HSE06 + spin-orbit coupling gives tetragonal Cs2In3 in I4/mmm, No. 139 a relaxation-time-normalized electrical conductivity of the undoped crystal parallel to the a axis at room temperature of 0.30 ×10¹⁸ per Ω m s, a relaxation-time-normalized electrical conductivity of the undoped crystal parallel to the a axis at 600 K of 2.8 ×10¹⁸ per Ω m s, a relaxation-time-normalized electrical conductivity of the undoped crystal parallel to the a axis at 900 K of 6.3 ×10¹⁸ per Ω m s, an undoped electrical conductivity over relaxation time along the c axis at room temperature of 0.019 ×10¹⁸ per Ω m s, an undoped electrical conductivity over relaxation time along the c axis at 600 K of 0.31 ×10¹⁸ per Ω m s and an undoped electrical conductivity over relaxation time along the c axis at 900 K of 1.2 ×10¹⁸ per Ω m s.
r2SCAN + spin-orbit coupling gives rhombohedral BaCoO8P2 in R-3, No. 148 a magnetocrystalline anisotropy constant of 0.013 MJ/m³ and a magnetocrystalline anisotropy energy of 0.012 meV per magnetic atom.
r2SCAN predicts that hexagonal B4HfLa in P6/mmm, No. 191 has a DOS at E_F with SOC of 0.30 per eV per atom and a cohesive energy with SOC of 6.48 eV/atom.
MVS predicts that a thin film exposing the (001) face of F3Pb (slab thickness of about 9 Å) has an ionization potential of 8.49 eV.
r2SCAN gives Sc3Zn3Al in Imm2 a Bader volume averaged over Sc sites of 13.1 Å³, a Bader volume averaged over Zn sites of 24.2 Å³ and a Bader volume averaged over Al sites of 18.0 Å³.
r2SCAN+rVV10 with HSE06 band edges gives a cubic Ta(110) contact on cubic GaAs(110) (remark: this method failed a lab check: a barrier's change between two metals on one substrate) a Schottky barrier to the conduction band of 0.346 eV and a Schottky barrier to the valence band of 0.960 eV. As measured, Ta on GaAs has a Schottky barrier for electrons of 0.85 eV (300 K, n-type).
r2SCAN gives hexagonal B6Ir9La2 in P6/mmm, No. 191 a V_zz at the La nucleus of 20.3 ×10²¹ V/m², a η of the EFG at La of 0.00, a size of the La NMR quadrupolar coupling C_Q of 101 MHz and a highest zero-field quadrupole resonance frequency of the La nuclei of 21.7 MHz.
PBEsol gives the (010) face of orthorhombic GeMoZr in Pnma, No. 62 (7.1 Å thin film) an electron work function of 3.94 eV.
QSGW with the vertex gives chalcopyrite silver selenogallate a QP energy gap at the vertex-corrected QSGW level of 1.79 eV and a minimum direct band gap from QSGW with vertex corrections of 1.79 eV. As measured, it has a band gap of 1.76 eV (powder, room-temperature reflectance) and a band gap of 1.8 eV.
DD-RSH-CAM predicts that K on Ba's site in BaAlNbO5 in C2/c (remark: further charges may be stable) has a transition level ε(0/-1) measured from the VBM of 2.06 eV and a transition level ε(0/-1) measured down from the CBM of 3.82 eV.
r2SCAN+rVV10 shifted to the HSE06 gap predicts that monoclinic GePSb in Pm, No. 6 has a theoretical absorption onset relative to the band gap of 0.13 eV, an energy at which direct absorption first reaches 10 per micrometre of 1.85 eV, an absorption coefficient at 589 nm from direct transitions of 22 per μm and a theoretical maximum power conversion efficiency of a 0.5 μm thick solar cell from direct absorption of 15.2 %.
r2SCAN+rVV10 with HSE06 band edges predicts that P42/nmc Nb4O5(100) on P-4m2 AlInP2(100) [zincblende (110)] (remark: this method failed a lab check: a barrier's change between two metals on one substrate) has a Schottky barrier to the conduction band of 1.16 eV and a Schottky barrier to the valence band of 1.02 eV.